Simulation summary

Calculations on Ta2EuRaO7 (space group Immm, #71) with r2SCAN yield an abs(m_spin) on Eu (SOC) of 6.58 Bohr magnetons.
Calculations on Pt12ScY3 (space group P4/mmm, #123) with r2SCAN yield a theoretical fundamental gap including spin–orbit effects of 0.00 eV.
With r2SCAN, we obtain for GaCo6Y12 (space group Im-3, #204) a G-modulus of 31.2 GPa, an E-modulus of 78.1 GPa, a Poisson ratio of 0.25, a ρ_calc of 5.45 g/cm³, a bulk modulus of elasticity of 52.3 GPa and a universal anisotropy of 0.00.
With SOGGA11, we obtain for Zr2As (space group I4/mmm) (at 4 GPa) a density of states within about 0.2 eV of the Fermi energy of 0.569 states/eV per atom.
Calculations on BaEu2Si3O10 (space group P21/m) with r2SCAN yield an electron density-of-states effective mass of 12 m0, a CB effective density of states at 300 K of 9.9e+20 per cm³, a splitting between the lowest CB and the next like-spin CB of 0.00 eV, a separation between the spin-up and spin-down conduction band minima of 3.77 eV, an effective mass (holes) of 12 m0 and a density of states effective mass of holes of 8.8 m0.
When PtCoLa2O6 (monoclinic double perovskite, P21/c) is measured, the ordered moment is 2.8 μB (for Co, 12 K, neutron powder diffraction). With r2SCAN+U, we obtain for PtCoLa2O6 (space group R-3, #148) a maximum spin moment within an atomic sphere of 2.55 Bohr magnetons.
In experiments on unstrained Ta2B (I4/mcm), the volume is 13.56 Å³/atom (diffraction). Calculations on Ta2B (space group I4/mcm) (-1.5% uniaxial strain along [100]) with PET-OMat-S (machine-learned potential) yield an atomic volume of 13.7 A^3/atom.
With r2SCAN+U, we obtain for CoBa3O5 (space group I4/mcm, #140) a critical temperature for antiferromagnetic order of 12 K, a magnetic ordering temperature in the mean-field approximation of 15 K, a Curie–Weiss θ of 5.3 K, a bandwidth of spin-wave excitations of 2.5 meV and a fastest spin-wave speed of 0.48 km/s.
Calculations on PbCs2O2 (space group P-1, #2) with r2SCAN+rVV10 yield an enthalpy of formation of -1.43 eV/atom.
Calculations on Pd/GaN junction, Pd(001) on GaN(0001), with Zn_Ga at the interface (1.42×10¹⁴ per cm²) with HSE06 (remark: a lone dopant may differ; an idealized interface; the same calculation in r2SCAN failed its lab check on Si and Ge) yield an energy at the Ga site in bulk GaN relative to the main interface site of 1.19 eV, an energy to move the dopant from the main interface site to the Ga site in the third atomic layer of GaN of 0.28 eV and a total energy with the impurity replacing Ga in the first atomic layer of GaN minus that with it at the main interface site of 0.00 eV.
With r2SCAN, we obtain for BaAsF5 (space group Pbcm) an electron density-of-states effective mass of 1.4 m0, a CB effective density of states at 300 K of 4.4e+19 per cm³, an energy difference between the first and second conduction bands of 0.11 eV, an effective mass (holes) of 3.5 m0, a density of states effective mass of holes of 3.6 m0 and a valence band effective density of states N_v at 300 K of 1.7e+20 per cm³.
With r2SCAN, we obtain for an isolated Ga solute atom in NiCrSi (space group Pnma, #62) (remark: it replaces Si) a solution energy E_sol at solute saturation of 0.32 eV and a solute-induced volume change of 3.2 Å³ per solute atom.
Calculations on Zn2SrF6 (space group P-31m, #162) with r2SCAN yield a Sr RMS displacement per axis at 298 K of 0.103 Å, a Zn RMS displacement per axis at 298 K of 0.101 Å and a F RMS displacement per axis at 298 K of 0.131 Å.
Calculations on CaCoP (space group P213) with r2SCAN yield a DOS at the Fermi level of 0.27 per eV per atom.
With r2SCAN, we obtain for Cu2Pt2Y (space group I4/mmm, #139) a G-modulus of 34.1 GPa, an E-modulus of 94.6 GPa, a Poisson ratio of 0.39, a ρ_calc of 11.7 g/cm³, a bulk modulus of elasticity of 138 GPa and a universal anisotropy of 0.30.
With r2SCAN, we obtain for Y4CTe2Se (space group P2/m, #10) a DOS at the Fermi level of 0.34 per eV per atom.